For arsenic, the electron affinity is 0.80 eV.

The electron affinity of selenium is 2.02 eV.

For bromine, the electron affinity is 3.36 eV.

Krypton has no positive electron affinity: its atomic anion is unbound.